crystal; space group; system; method; remark; result; experiment
Fe6P4Sc; P-6m2; -; r2SCAN meta-GGA; -; "modulus of rigidity 103 GPa; Young modulus 245 GPa; negative ratio of transverse to axial strain 0.19; ρ 6.36 g/cm3; bulk modulus under hydrostatic loading 132 GPa; A^U 0.01"; -
Y2Ni3P4; P-4m2; -; r2SCAN meta-GGA; -; "Re(ε) at 633 nm 2.4; imaginary permittivity ε″ at 633 nm 14"; -
AuNiRhZn3Zr3; P-6; -; r2SCAN meta-GGA; -; N(EF) with SOC 0.54 per eV per atom; -
Sr2CaAg; P4mm; -; r2SCAN meta-GGA; -; "Ca-site Vzz 0.78 ×10²¹ V/m²; electric field gradient asymmetry η at the calcium nucleus 0.00; Ca quadrupolar coupling constant CQ (absolute value) 0.774 MHz; highest NQR transition frequency for Ca 0.166 MHz; Ag-site Vzz 0.05 ×10²¹ V/m²; electric field gradient asymmetry η at the silver nucleus 0.00"; -
F8In2Sr; C2/m; -; r2SCAN meta-GGA; -; "modulus of rigidity 30.4 GPa; Young modulus 83.2 GPa; negative ratio of transverse to axial strain 0.37; ρ 5.83 g/cm3; bulk modulus under hydrostatic loading 105 GPa; A^U 8.4"; -
zinc-blende BeTe (110)/tetragonal CuGaSe2 (110) interface, coincidence cell 3; -; -; r2SCAN+rVV10 with HSE06 band edges; this method missed its lab check; "valence-band edge of the film above that of the substrate 0.06 eV; conduction-band edge of the film above that of the substrate 1.08 eV"; -
cubic Laves phase Cr2Ta; -; -; LAK; -; atomic volume 14.1 A^3/atom; Cr2Ta (P63/mmc): volume = 14.11 Å³/atom (diffraction)
CuAlCr4Se8; F-43m; -; r2SCAN meta-GGA; -; "modulus of rigidity 38.5 GPa; Young modulus 99.6 GPa; negative ratio of transverse to axial strain 0.29; ρ 5.36 g/cm3; bulk modulus under hydrostatic loading 80.0 GPa; A^U 0.16"; -
FeSi2Ti; Pbam; -; r2SCAN meta-GGA; -; "antiferromagnetic-to-paramagnetic transition temperature 218 K; mean-field ordering temperature 550 K; TCW 313 K; magnon bandwidth 366 meV; maximum magnon velocity 26 km/s; lowest magnon velocity 18 km/s"; -
Ga3N3OZn; P1; Si(Ga), 1a position with (x, y, z) = (0.16, 0.83, 0.75); r2SCAN with HSE06 band edges; further charges may be stable; (0/1+) donor level below the conduction band 0.03 eV; -
CaNpO4; C2/m; -; r2SCAN meta-GGA; -; "electron m* (∥ a) 5.3 m_e; me*[010] 7.8 m_e"; -
hexagonal HoMnO3; P63cm; -; optB88-vdW; -; ΔEf -2.96 eV/atom; -
BiCoO6Pt; P-31c; -; r2SCAN+U; -; atomic volume 11.3 A^3/atom; -
Sr2MgNi16; R3m; -; r2SCAN meta-GGA; -; DOS at the Fermi level 0.98 per eV per atom; -
LaNaPb2Se4; Imma; temperature: 600, bands: hse06, carriers: holes, doping: 19; AMSET without the carriers' screening of phonons (r2SCAN's bands fitted to HSE06's, with spin-orbit coupling); -; "μh (AMSET, 600 K) 34 cm²/Vs; hole mobility μh at 600 K along the second-highest-mobility axis (AMSET) 24 cm²/Vs; POP share of the total hole scattering rate at 600 K (pure crystal) 93 %; inverse hole lifetime due to polar phonons in the impurity-free crystal at 600 K 167.5 per ps; AMSET-calculated mobility at 600 K for a hole concentration of 10¹⁹ cm⁻³ 27 cm²/Vs; AMSET electrical conductivity at 600 K for a hole concentration of 10¹⁹ cm⁻³ 44 S/cm"; -
Hg4SSe2Te; I-42m; -; r2SCAN + spin-orbit coupling; The undoped crystal's own electrons and holes change the coefficient by 10 μV/K or more up to 10¹⁹ per cm³ at 300 K, up to 10²⁰ at 600 K and up to 10²⁰ at 900 K, and the second set's often at heavier doping and lower temperature too. Those values, of which some even have their sign reversed, hang on the gap, and on giving electrons and holes the same relaxation time. r2SCAN usually makes a gap too narrow. HSE06 gives these bands a gap of 0.03 eV; "thermoelectric power of the undoped crystal at 300 K -63 uV/K; thermoelectric power of the undoped crystal at 600 K -54 uV/K; thermoelectric power of the undoped crystal at 900 K -45 uV/K"; -
BCaErO4; Pnma; -; HSE06 hybrid DFT; 4f levels left out; theoretical Eg (direct) 6.09 eV; -
ordered Hf0.5Ti0.5N; R-3m; (10-14) slab; r2SCAN meta-GGA; on (10−14), with the saddle 0.55 eV below the gas; r2SCAN activation energy for H2O dissociation from the gas phase 0.00 eV; -
tetragonal HgCdTe2 (100) [zincblende (110)] grown on tetragonal SrTiN2 (001); -; -; r2SCAN+rVV10; -; "work per unit area to separate the interface into two free surfaces 0.43 J m⁻²; shortest film–substrate distance 2.21 Å; interface dipole 1.43 eV"; -
ordered Mg0.25Cd0.75Se; P-43m; -; HSE06 hybrid DFT; doubtful: it includes the strain energy of another functional's geometry; mixing energy relative to MgSe and CdSe in the F-43m structure 1.320 meV/atom; -
schafarzikite-type MnO4Sb2; -; -; r2SCAN+U; -; "Δa/a (%) per 1% ΔV/V 0.38; Δc/c0 in percent at a ΔV/V0 of 1% 0.24"; -
Ba2NiF6; I4/mmm; (103) surface, ending in half a plane of F over F and F, from the bulk band edges; r2SCAN+U; -; surface EA 2.45 eV; -
Heusler MgNi2Sb; -; -; r2SCAN meta-GGA; -; phonon energy at 50% accumulation of the 77 K electrical resistivity 8.2 meV; -
B2Ba3N4; P212121; (011) slab; r2SCAN meta-GGA; -; E_surf 0.61 J m⁻²; -
CaN10Si7; Pc; -; r2SCAN meta-GGA; -; "wavenumber of the most intense Raman band 161 cm^-1; percentage share of the strongest Raman line in the spectrum's area 15; Raman efficiency (strongest line) 27 ×10⁻⁹ per cm per sr; Raman scattering efficiency dS/dΩ summed over all modes 190 ×10⁻⁹ per cm per sr; average electronic dielectric constant 3.87"; -
NbVW; Imma; -; r2SCAN meta-GGA; -; "mean atoms-in-molecules (AIM) charge on Nb 0.85 e; mean atoms-in-molecules (AIM) charge on V 0.40 e; mean atoms-in-molecules (AIM) charge on W -1.25 e"; -
Hg2OSc2; Fd-3m; (211) slab; GGA-PBEsol; -; work function 3.27 eV; -
AsTa3Te3; P63/m; -; r2SCAN meta-GGA; -; theoretical band gap Eg 0.00 eV; -
IrKNa2O4; I-4; -; r2SCAN meta-GGA; -; "distance to the convex hull 101 meV/atom; cohesive energy per atom 4.02 eV/atom; ρ 4.76 g/cm3; formation energy E_f calculated with spin–orbit coupling (SOC) -1.341 eV/atom; cohesive energy including spin-orbit coupling 3.94 eV/atom"; -
Ag2CdF8Zn; P-1; -; HSE06 hybrid DFT; -; largest sphere-integrated Ag moment magnitude 0.63 μ_B; -
B2BaMg2O6; P-1; (001) slab, top layer half a layer of Ba, then O; r2SCAN meta-GGA; -; vertical relaxation of surface barium (negative towards the centre of the slab) -0.41 Å; -
Ca3In2Si4; C2/m; -; r2SCAN meta-GGA; -; "second-order elastic constant C11 59.0 GPa; second-order elastic constant C12 54.9 GPa; second-order elastic constant C13 25.7 GPa; second-order elastic constant C22 111 GPa; second-order elastic constant C23 28.9 GPa; second-order elastic constant C33 104 GPa"; -